We ran r2SCAN+rVV10 shifted to the HSE06 gap on KHgI in P4/nmm and found that its refractive index extrapolated to infinite wavelength is 2.26, its electronic contribution to the dielectric constant is 5.11, its real part of the complex refractive index at 589 nm is 2.56, its long-wavelength Δn is 0.152, its Δn(589 nm) is 0.346 and its photon energy at which the direct absorption coefficient reaches 1 μm⁻¹ is 2.58 eV.

We ran r2SCAN meta-GGA on Y3MgO in Pm-3m and found that its shear modulus is 53 GPa and its Young's modulus is 127 GPa.

We ran r2SCAN meta-GGA on Ag5Sn in C2 and found that its ⟨V_Bader⟩(Ag) is 17.9 Å^3 and its ⟨V_Bader⟩(Sn) is 20.0 Å^3.

We ran r2SCAN meta-GGA on MgNiSn in P4/nmm and found that its calculated band gap in the presence of spin-orbit coupling is 0.00 eV.

When Mg6InSn2 in Immm is calculated with r2SCAN meta-GGA, the imaginary part of the dielectric constant due to interband transitions at 0.5 eV is 60, the imaginary part of the dielectric constant due to interband transitions at 0.75 eV is 36, the imaginary part of the dielectric constant due to interband transitions at 1 eV is 26, the imaginary part of the dielectric constant due to interband transitions at 1.25 eV is 30, the imaginary part of the dielectric constant due to interband transitions at 1.5 eV is 24 and the imaginary part of the dielectric constant due to interband transitions at 2 eV is 30.

When Na8Bi2Te in Immm is calculated with HSE06 hybrid DFT, the calculated direct band gap is 0.48 eV and the calculated band gap in the presence of spin-orbit coupling is 0.00 eV.

When C4H5N3O2 in P1 (pressure: 6 GPa) is calculated with r2SCAN+D3(BJ) (remark: doubtful: two programs disagree under rVV10), the unit-cell parameter c is 6.041 Å. Experimentally, C4H5N3O2 (P1) has a = 3.898, b = 5.723, c = 6.267 Å (single crystal, 104.8 K, single-crystal X-ray diffraction, on the paper's own axes).

We ran r2SCAN meta-GGA on La5Co2Ni in I4/mcm and found that its volume per atom is 26 Å³ per atom.

We ran r2SCAN meta-GGA on LiCaIrH6 in F-43m (remark: without LO-TO splitting) and found that its highest optical phonon frequency at Γ is 2115 cm-1.

We ran r2SCAN+rVV10 with HSE06 band edges on S(O) in C3H12NNaO8P2 in P-1 (site multiplicity 2, Wyckoff letter i, coordinates 0.36, 0.3, 0.97) (remark: further charges may be stable) and found that its number of unpaired spins in charge state +1 is 1 and its number of unpaired spins in charge state 0 is 0.00.

We ran r2SCAN meta-GGA on the Cu 2p level in Cu3Ti-type Cu3Sn (reference: copper, in space group 225) and found that its binding energy below the Fermi energy is 933.19 eV, its shift in binding energy is 0.49 eV, its initial-state contribution to the core-level shift is 0.31 eV and its core-level shift due to final-state effects is 0.18 eV.

When the (100) ordered Hf0.5Zr0.5NbSn surface in I4mm (film thickness 4.0 Å) is calculated with r2SCAN meta-GGA, the surface energy γ is 2.0 J m-2.